First-principles data

Q: What does DFT (r2SCAN) give for Rb2NaRhF6 [Fm-3m]?
A: The G is 27.8 GPa, the Young's modulus of elasticity is 70.1 GPa, the Poisson's ratio is 0.26, the density is 4.50 g/cc, the B is 49.1 GPa and the universal anisotropy is 0.23.
Measurements on Rb2NaRhF6 (Fm-3m) find a density of 4.42 g/cm³ (elpasolite, powder).

Q: What does DFT (r2SCAN) give for K1 O3 Ta1 [No. 62]?
A: The G is 52 GPa and the Young's modulus of elasticity is 127 GPa.
In the lab, K1 O3 Ta1 (Pm-3m) shows a shear modulus of 124 GPa and a Young's modulus of 316 GPa.

Q: What does DFT (r2SCAN) give for K3Pu(PO4)2 [P21/m]?
A: The electron effective mass m* is 23.00 m0.

Q: What does r2SCAN+rVV10 give for C₂₂H₃₀Cl₄N₈Pd [No. 2]?
A: The distance to the convex hull is 232 meV per atom, the cohesive energy is 4.56 eV per atom and the density is 1.67 g/cc.

Task: estimate the r2SCAN+rVV10 result for Pb1 S3 [No. 11] (remark: has imaginary modes).
Answer: min. phonon freq. (imag. as negative) -21 cm-1 and phonon cut-off frequency ν_max 713 cm-1

Task: estimate the hybrid DFT (HSE06) result for C6H18I4N2Pb [P21/c].
Answer: calculated minimum direct band gap 2.81 eV, calculated E_g (with SOC) 2.02 eV and calculated E_g^dir (with SOC) 2.02 eV

Q: What does RPBE give for the (110) surface of LiLa4Tl3 [Im-3m] (remark: on the LiLa2Tl side of (110), next to La and Li, at a higher saddle than the lowest, with the bond at 1.47 Å)?
A: The transition-state energy E_TS for dissociative adsorption of N₂ with the RPBE functional is -0.86 eV.

Q: What does DFT (r2SCAN) give for Ag1 Ga1 S4 Zn2 [No. 82]?
A: The electronic contribution to the dielectric constant from r2SCAN is 5.87.

Q: What does r2SCAN with spin–orbit coupling give for holes in Ba2In2O5 [Ima2]?
A: The thermopower at 600 K for a doping level of 1e+18 cm⁻³ is 587 μV/K, the thermopower at 600 K for a doping level of 1e+19 cm⁻³ is 389 μV/K, the thermopower at 600 K for a doping level of 1e+20 cm⁻³ is 191 μV/K and the thermopower at 600 K for a doping level of 1e+21 cm⁻³ is 36 μV/K.

Q: What does hybrid DFT (HSE06) give for ordered Ca₂Si₀.₅Ge₀.₅ [No. 166] (remark: doubtful: it includes the strain energy of another functional's geometry)?
A: The enthalpy of formation is -0.56 eV per atom.

Q: What does DFT (r2SCAN) give for Au2 Ca1 In4 Y1 [No. 38]?
A: The real permittivity ε′ at 633 nm is -2.1 and the ε_2 at 633 nm is 27.

Q: What does DFT (PBEsol) give for Bi1 Hg1 Na1 S4 [No. 82] (remark: doubtful)?
A: The static dielectric constant ε_0 is 14.9.

Q: What does r2SCAN+rVV10 give for Br2 F4 Tc1 Tl2 [No. 12]?
A: The electron occupation of the 4p subshell per bromine atom is 5.3, the occupied Br 4p band centre relative to the VBM is -2.14 eV, the electron occupation of the 2p subshell per fluorine atom is 5.5 and the occupied F 2p band centre relative to the VBM is -4.11 eV.

Task: estimate the r2SCAN+rVV10 result for tetragonal AlInAs₂(112) [zincblende (110)]/orthorhombic MgSiN₂(100).
Answer: work of separation per unit area 1.28 J/m², minimum interfacial distance 1.85 angstrom and potential step due to the interface dipole 0.96 eV

Task: estimate the DFT (r2SCAN) result for Fe2 Ni3 Pd3 [No. 47].
Answer: C44 112 GPa, C55 109 GPa and C66 106 GPa

Task: estimate the DFT (r2SCAN) result for In1 La5 S8 [No. 82] (600 K).
Answer: lattice thermal conductivity along the a axis 0.70 W/(m K), κ_L,b 0.70 W/(m K) and LTC along the c-axis 0.72 W/(m K)

Task: estimate the DFT (r2SCAN) result for As2 Ga5 N3 [No. 160] (+2% (10-10) biaxial strain).
Answer: total energy per atom referenced to zero strain 8.679 meV per atom and average in-plane stress (tensile positive) 4.438 GPa

Task: estimate the DFT (r2SCAN) result for the (11-22) surface of YGa2 [P6/mmm].
Answer: work function Φ 4.02 eV

Task: estimate the DFT (r2SCAN) result for CmRuCu [No. 74].
Answer: enthalpy of formation -0.22 eV per atom

Q: What does hybrid DFT (HSE06) give for P1 Re2 [No. 62]?
A: The B_0 is 339 GPa.
When it is measured, the bulk modulus is 304 GPa (powder).

Q: What does DFT (r2SCAN) give for Ba3 Mg1 [No. 63]?
A: The electron count per formula unit in the interstitial region is 0.04.

Q: What does r2SCAN+rVV10 shifted to the HSE06 gap give for α-TcCl₃?
A: The calculated absorption threshold measured from the band-gap energy is 0.02 eV and the threshold energy for direct absorption of 10 per micrometer is 1.80 eV.

Task: estimate the r2SCAN+rVV10 result for cubic CeO₂(110)/monoclinic Cu₂GeSe₃(010).
Answer: work of separation per unit area 1.39 J/m², minimum interfacial distance 1.78 angstrom and potential step due to the interface dipole -1.50 eV

Task: estimate the r2SCAN+U result for O9 Pb2 V3 [No. 9].
Answer: average volume per atom 13.7 Å³ per atom
Experiment gives O9 Pb2 V3 (P1) a volume of 13.55 Å³/atom (293 K, diffraction).